DFT results

Formula; Symmetry; Case; Functional; Remark; Result; expt.
RbNbB2O6; Pmn21; -; r²SCAN, static, by perturbation theory; -; "powder-averaged static d 0.71 pm/V; largest static d for like polarisations 1.09 pm/V"; -
Pb3O2(SO4); No. 11; -; r²SCAN+rVV10; -; "density 7.77 g/cm³; energy above competing phases 4 meV/atom; cohesive energy 4.45 eV/atom"; density = 7.59 g/cm³ (β, monoclinic)
LiGaGe (lithium gallium germanide); No. 216; in the unit cell of LiAlGe; PBEsol; -; density of states within about 0.2 eV of the Fermi level 0.033 states/eV per atom; -
BaAu6As2 (barium gold arsenide); No. 123; -; r²SCAN; -; magnetic moment 0.0 μB/atom; -
K2SrCdBi2 intermetallic; No. 26; -; r²SCAN+rVV10; -; "density 5.52 g/cm³; energy above competing phases -26 meV/atom; cohesive energy 2.39 eV/atom"; -
lithium–oxygen defect pair in the Al17Ga19N36 lattice; -; -; VASP (PBE+U); -; "level above the valence edge 1.157 eV; barrier to hole capture 0.149 eV; DLTS peak temperature 499 K; luminescence energy 2.46 eV"; -
SnMoSe4; I-4; -; LDA; -; formation energy -0.1 eV/atom; -
Sr3Ga3Si2GeH3; No. 146; -; PET-OMAD-S (machine-learned potential); -; formation energy -0.5 eV/atom; -
GaAlN2; Pmc21; neutral N vacancy (site 1 of 2), 32-atom cell; PBE; -; "net spin moment of the cell 1 μB; largest spin moment on one atom 0.151 μB"; -
Fe8N7 (iron nitride); No. 166; -; r²SCAN; -; magnetic moment 0.0 μB/atom; -
B3 ZnO; -; under 6 GPa; PBE; -; electron effective mass 0.14 m_e; ZnO (phase not stated) at ambient pressure: electron mass = 0.24 m_e (single crystal, bare mass, magnetic field perpendicular to c, cyclotron resonance)
AlInN2; P-4m2; -; vdW-DF-C09; -; bulk modulus 157 GPa; -
ThFeNi4 intermetallic; No. 216; -; r²SCAN; -; "density 10.31 g/cm³; energy above competing phases 146 meV/atom; cohesive energy 5.04 eV/atom; states at Fermi level 0.45 per eV per atom"; -
delta-Al3Ni2; No. 164; uniaxial strain ε = +1% along [0001]; PW91; doubtful; energy relative to the unstrained cell 1.164 meV/atom; -
demicheleite-(I) (BiSI); -; -; G0W0 with spin-orbit coupling; -; calculated band gap 1.9 eV; band gap = 1.59 eV
CsAgSiAs2; No. 67; -; r²SCAN; -; "shear modulus 10 GPa; Young's modulus 26 GPa"; -
LaAu2 intermetallic; No. 191; -; phonons alone in r²SCAN, at 300 K; -; mean free path of electrons at 300 K in r2SCAN 4.6 nm; -
La4Pt2Au intermetallic; No. 15; -; r²SCAN; -; magnetic moment 0.0 μB/atom; -
NiPdF4 (nickel palladium fluoride); No. 113; -; r²SCAN; -; "largest altermagnetic splitting 0.31 eV; mean altermagnetic splitting 0.044 eV; lead of the best altermagnetic order over the best other 1.7 meV per magnetic atom"; -
Tb2TcIn intermetallic; No. 225; -; r²SCAN+rVV10; -; "density 9.62 g/cm³; energy above competing phases 196 meV/atom; states at Fermi level 0.52 per eV per atom"; -
LiSiBO4; No. 82; NSP calculation; r²SCAN; -; formation energy -2.8 eV/atom; -
ThO2; Pnma; -; r²SCAN; -; formation energy -4.1 eV/atom; ThO2 (fluorite, Fm-3m): formation enthalpy = -1226.4 kJ/mol (298 K, combustion calorimetry)
antiperovskite MgCNi3; -; -1% biaxial strain parallel to (001); PET-MAD-S 1.6 (machine-learned potential); -; lowest optical phonon at the zone centre (negative if imaginary) 151.8 cm⁻¹; -
LuHfCo2 intermetallic; No. 225; -; r²SCAN; -; "largest atomic moment 1.25 μB; magnetisation 0.22 T; size of the spin polarisation at Fermi level 51 %; lead of parallel spins over the best other order 68.7 meV per magnetic atom"; -
spinel CdAl2O4; -; -; HSE06; -; calculated least direct gap 4.48 eV; -
BaSnCl4; Amm2; -; r²SCAN; -; volume 31 Å³/atom; -
L12 Pt3Sn; -; +1% biaxial strain parallel to (001); r²SCAN+SOC; -; volume 16 Å³/atom; unstrained Pt3Sn (Pm-3m): volume = 16.00 Å³/atom (diffraction)
LiMg2Cd intermetallic; No. 225; -; r²SCAN; -; "density 3.52 g/cm³; cohesive energy 1.69 eV/atom; states at Fermi level 0.242 per eV per atom"; -
Li3LuI6; C2/m; Te on I's site; r²SCAN+rVV10, against HSE06's band edges; -; "defect's donor level, below the conduction-band bottom 3.35 eV; defect's acceptor level, above the valence-band top 1.52 eV; defect's deepest level, from the nearer band edge 1.52 eV"; -
Na2BiCuCl6 (sodium bismuth copper chloride); No. 146; -; r²SCAN; -; "density 3.37 g/cm³; energy above competing phases 17 meV/atom; cohesive energy 3.02 eV/atom"; -
O3-LiCoO2; -; -; PET-OMAD-S (machine-learned potential); -; bulk modulus 156 GPa; bulk modulus = 149 GPa (powder, high-pressure X-ray diffraction)
Ga2TeS2; No. 9; -; r²SCAN+rVV10; -; magnetic moment 0.0 μB/atom; -